First-principles data

compound, space group, system, theory, remark, result, experiment
C18H17FO2S, P-1, -, r2SCAN+rVV10, -, energy above hull 199 meV/atom; cohesive energy 4.98 eV/atom; density 1.44 g/cm³, -
NaOsO3, Pnma, -, r2SCAN, -, gap slope with pressure -3.4 meV/GPa; calculated gap slope with log volume 0.56 eV; calculated least direct gap slope with log volume 0.14 eV; log moment slope with log volume 0.41; hydrostatic bulk modulus 167 GPa, "bulk modulus 152 GPa (orthorhombic perovskite, synchrotron XRD compression to 41 GPa)"
Sr3(BO3)As, P6_3/mmc, hole carriers, HSE06 + SOC, -, Seebeck coefficient at 900 K (doping 1e+18 per cm³) 772 μV/K; Seebeck coefficient at 900 K (doping 1e+19 per cm³) 574 μV/K; Seebeck coefficient at 900 K (doping 1e+20 per cm³) 375 μV/K; Seebeck coefficient at 900 K (doping 1e+21 per cm³) 178 μV/K, -
MgInCu4, F-43m, -, PBEsol, -, volume 14.0 Å³/atom, -
NaYAs2O7, C2, -, r2SCAN, -, electron density of states mass 0.52 m_e; effective density of conduction states at 300 K 9.5e+18 per cm³; distance to the next conduction band 2.30 eV; hole mass 4.6 m_e; hole density of states mass 5.4 m_e; effective density of valence states at 300 K 3.1e+20 per cm³, -
Mg6FePd5In2, C2/m, well-separated dopants, r2SCAN, -, density of states within about 0.4 eV of the Fermi level 0.374 states/eV per atom; spin polarisation near the Fermi level -7.52 %; net spin moment of the cell 4.942 μB; largest spin moment on one atom 2.836 μB; interaction energy of the pair (negative for attraction) -0.005 eV, -
NaB3, P4/mbm, Nb_B, "r2SCAN, against HSE06's band edges", -, "defect's donor level, below the conduction-band bottom 0.96 eV; defect's deepest level, from the nearer band edge 0.58 eV", -
TiRhGa3, Pm-3m, -, r2SCAN, -, field gradient Vzz (Ti) 5.94 ×10²¹ V/m²; field gradient's asymmetry (Ti) 0.00; quadrupole coupling size (Ti) 35.5 MHz; highest NQR line (Ti) 7.60 MHz; field gradient Vzz (Rh) 2.94 ×10²¹ V/m²; field gradient's asymmetry (Rh) 0.31, -
Mo4Pt3Ir, Cmm2, -, HSE06, doubtful: it includes the strain energy of another functional's geometry, formation energy -0.37 eV/atom, -
Nb3CoAl3Si2, P-62m, -, r2SCAN, -, calculated band gap 0.00 eV, -
Cr3IrB3, Cmcm, -, r2SCAN, -, states at the Fermi level per eV per atom of its element (Cr 3d) 0.61; states at the Fermi level per eV per atom of its element (Ir 5d) 0.28; states at the Fermi level per eV per atom of its element (B 2p) 0.069, -
La5Ni2Pd5, C2/m, -, r2SCAN, -, nearest neighbours (Ni–Pd) 2.55 Å; nearest neighbours (Pd–Pd) 2.85 Å; nearest neighbours (La–Pd) 2.95 Å; nearest neighbours (La–Ni) 2.98 Å, -
TaVO4, I4_1md, -, r2SCAN+U, without scattering by spins, lattice thermal conductivity along a at 300 K by the Boltzmann equation in r2SCAN+U 11.53 W/(m K); lattice thermal conductivity along b at 300 K by the Boltzmann equation in r2SCAN+U 11.53 W/(m K); lattice thermal conductivity along c at 300 K by the Boltzmann equation in r2SCAN+U 10.98 W/(m K); lattice thermal conductivity in its best direction at 300 K by the Boltzmann equation in r2SCAN+U 11.53 W/(m K); mean lattice thermal conductivity with one isotope of each element at 300 K by the Boltzmann equation in r2SCAN+U 11.35 W/(m K), -
Ca2Pd2Pt2As3, I-4m2, -, r2SCAN, -, field gradient Vzz (Ca) -0.30 ×10²¹ V/m²; field gradient's asymmetry (Ca) 0.13; quadrupole coupling size (Ca) 0.300 MHz; highest NQR line (Ca) 0.064 MHz, -
YRh2Si, P6_3/mmc, -, r2SCAN, -, shear modulus 78 GPa; Young's modulus 202 GPa, -
CaTaRh2, P4/mmm, -, r2SCAN, -, plasma frequency 4.13 eV; rms Fermi velocity 4.21 ×10⁵ m/s; resistivity times mean free path 13.3 ×10⁻¹⁶ Ω m²; lowest plasma frequency 3.90 eV; highest plasma frequency 4.24 eV; resistivity times mean free path along best axis 12.9 ×10⁻¹⁶ Ω m², -
ScGeO, P4/nmm, -, r2SCAN, -, reflectance (450 nm) 60 %; reflectance (550 nm) 59 %; reflectance (633 nm) 56 %; reflectance (650 nm) 54 %, -
ScInSn, P21/c, -, r2SCAN, -, nearest neighbours (Sc–Sn) 2.94 Å; nearest neighbours (In–Sn) 3.00 Å, -
Ge2VSe4, R-3m, -, r2SCAN+rVV10, -, log moment slope with log volume 0.03; hydrostatic bulk modulus 37.4 GPa, -
TaMnRu2, Fm-3m, -, r2SCAN, -, density 12.32 g/cm³; energy above competing phases -44 meV/atom; cohesive energy 6.34 eV/atom; states at Fermi level 0.81 per eV per atom, -
BaRu2Ge2, Fddd, -, r2SCAN, -, plasma frequency 1.65 eV; rms Fermi velocity 2.77 ×10⁵ m/s; resistivity times mean free path 55.1 ×10⁻¹⁶ Ω m²; lowest plasma frequency 1.18 eV; highest plasma frequency 1.98 eV; resistivity times mean free path along best axis 37.7 ×10⁻¹⁶ Ω m², -
CuAlSe2, R3m, "(11-20) surface, 11.9 Å film", r2SCAN+rVV10, -, surface energy 0.40 J/m2, -
V2O3(SeO3)2, P2_1/c, "Mn_V, site multiplicity 4, Wyckoff letter e, coordinates 0.04 0.17 0.43", HSE06, further charges may be stable, transition level above valence band (+1/0) 0.21 eV; transition level below conduction band (+1/0) 3.10 eV; transition level above valence band (0/-1) 1.67 eV; transition level below conduction band (0/-1) 1.63 eV, -
hafnium germanate, I4_1/amd, CB electrons, HSE06 + SOC, -, Seebeck coefficient at 300 K (doping 1e+18 per cm³) -396 μV/K; Seebeck coefficient at 300 K (doping 1e+19 per cm³) -207 μV/K; Seebeck coefficient at 300 K (doping 1e+20 per cm³) -66 μV/K, -